compound	space group	case	functional	remark	result	observed
FrSnSb	P6₃mc	-	r2SCAN+rVV10	-	energy of formation -0.41 eV per atom	-
Mo2CrGe	P42/mmc	-	DFT-r2SCAN	-	colour CIELAB (L*) 81; colour CIELAB (a*) 0.00; colour CIELAB (b*) 5; colour CIELAB (C*) 5	-
SrFe₂As₂(101)	I4/mmm	outermost layer a half layer of Sr, subsurface Fe	DFT-r2SCAN	-	outer atoms move out from slab middle (Sr) -0.32 Å	-
NiPdGa₂	P2₁	-	DFT-r2SCAN	-	interband ε2 (3 eV) 15; interband ε2 (5 eV) 9.3	-
Sc6P5Se	C2/m	-	DFT-r2SCAN	metallic, and in good metals electrons carry most of the heat	bulk over shear modulus 1.41; longitudinal sound speed 7.33 km/s; transverse sound speed 4.43 km/s; mean sound speed 4.89 km/s; Debye temperature 546 K; minimum lattice thermal conductivity 1.3 W/(m K)	-
Sr3SnSe4	P4/mmm	-	r2SCAN+rVV10	-	distance to the next valence band 1.77 eV	-
AgRe on amorphous ZrO2	-	-	DFT-r2SCAN	a learned potential made the glass; this method failed a lab check: effective work function on HfO₂	effective work function 4.01 eV	-
NbO₂	Cmcm	-	DFT-r2SCAN	-	volume 13.6 Å³ per atom	NbO2 (I41/a): volume 11.72 Å³/atom (diffraction)